Simulation summary

formula, space group, system, experimental value, functional, remark, result
AlB2-type lutetium diboride, -, -, -, r2SCAN, -, mean Bader basin volume V_Bader of Lu 12.4 Å3; mean Bader basin volume V_Bader of B 10.5 Å3
La2MgNiO6, R-3, point defect Mg_La, -, HSE06, -, charge-state transition level (+/-) referenced to the VBM 0.73 eV; charge-state transition level (+/-) under the CBM 1.95 eV
Ba3FeNb2O9, P-3m1, -, -, PET-OMat-S (machine-learned potential), without LO-TO splitting, ω_max(Γ) 744 1/cm
MoRuGe4 (100), P2_1/m, thickness t = 12.6 Å, -, PET-MAD-S 1.6 (machine-learned potential), -, surface energy per unit area 1.27 J/m^2
K4PbO4, P-1, -, -, r2SCAN, -, EFG V_zz (Pb) -7.78 ×10²¹ V/m²; EFG asymmetry parameter η at the Pb site 0.46
nickel orthogermanate, Fd-3m, "vanadium substitutional on Ge, 1 out of 4", -, PBEsol, -, computed widest gap in the density of states around E_F 0.498 eV; computed highest occupied to lowest unoccupied eigenvalue gap 0.000 eV
CsBaPS4, Pnma, -, -, r2SCAN+rVV10 and r2SCAN, -, strongest infrared line wavenumber 548 1/cm; intensity of the strongest IR band 485 km/mol; total IR intensity 1803 km/mol; highest LO frequency of the IR-active modes 585 1/cm
Ba3Mg4O7, Immm, -, -, SevenNet-0 (machine-learned potential), -, enthalpy of formation -2.20 eV atom⁻¹
Zn2GeSiN4, I-4, -, -, r2SCAN, -, highest LO frequency of the IR-active modes 936 1/cm
NbV3C4, Pm-3m, -, -, HSE06, -, computed band gap 0.00 eV
Sc3O3Se, R-3, -, -, r2SCAN, -, enthalpy of formation -3.18 eV atom⁻¹
YPtSb(110) [F-43m]/LuNbO4(110) [C2/c] junction, -, -, -, r2SCAN+rVV10 with HSE06 band edges, -, valence band discontinuity ΔE_v (positive if higher in the film) 4.32 eV; conduction band discontinuity ΔE_c (positive if higher in the film) -0.25 eV
LuScIn2N4, R-3m, -, -, PBEsol, -, computed minimum direct band gap 1.735 eV
C12H12Cu3N8, P-1, -, -, r2SCAN+rVV10, -, energy above the ground-state hull 207 meV per atom; atomization energy per atom 4.87 eV atom⁻¹; theoretical density 2.25 g cm⁻³
Ni2Zn, Pnma, -, -, r2SCAN, -, shortest Ni–Zn bond length 2.46 Å; Ni–Ni nearest-neighbor distance 2.47 Å
CdIn4As4Se, R3m, "point defect V_As, at (0, 0, 0.05) on Wyckoff site 3a, growth optimized to form this defect", -, r2SCAN+rVV10 with HSE06 band edges, further charges may be stable, "E_f(q = +3, E_F = E_VBM) 1.27 eV; E_f(q = +2, E_F = E_VBM) 1.55 eV; E_f(q = +1, E_F = E_VBM) 1.29 eV; E_f(q = 0, E_F = E_VBM) 1.72 eV; E_f(q = -1, E_F = E_VBM) 2.57 eV"
NbCuAl, Amm2, -, -, r2SCAN, -, average QTAIM charge of Nb 0.60 e; average QTAIM charge of Cu -1.19 e; average QTAIM charge of Al 0.66 e
HoNiAl2, Cmcm, "(001) surface, ending in Al over HoNi", -, r2SCAN, -, perpendicular relaxation of the outermost aluminum atoms away from the slab's central plane -0.11 Å
BaTaNbS6, P3, -, -, r2SCAN+rVV10, -, CBM effective mass 1.40 m₀
MgCuGa5, P4/mmm, -, -, r2SCAN, -, ω_p 8.42 eV; square root of the mean-square Fermi velocity 11.8 ×10⁵ m/s; ρ·λ 8.64 ×10⁻¹⁶ Ω m²; minimum plasma energy ħω_p 8.32 eV; plasma frequency along the direction where it is highest 8.48 eV; electrical resistivity times electron mean free path (ρ·λ) for transport along the best axis 8.38 ×10⁻¹⁶ Ω m²
Cd2Sn3O8, C2/m, -, -, r2SCAN, -, a 10.94 Å; lattice parameter b 6.327 Å; c 5.388 Å; theoretical density 6.619 g cm⁻³; avg. NN distance r_NN 2.087 Å; β angle of the conventional unit cell 107.5 degrees
C16H14CuN8, P2_1/c, -, -, r2SCAN+rVV10, -, volume magnetization μ_0M 0.033 T
barium hexachloroplatinate(IV), C2/c, "point defect V_Ba, chemical potential limit: equilibrium with host decomposition phases", -, r2SCAN+rVV10 with HSE06 band edges, -, formation energy with the Fermi level at midgap 2.82 eV
orthorhombic silicon(IV) sulfide, -, -, "a = 5.564 Å (structure determination, on the paper's own axes)", vdW-DF3-opt2, -, a 5.480 Å; lattice parameter b 9.361 Å; c 5.561 Å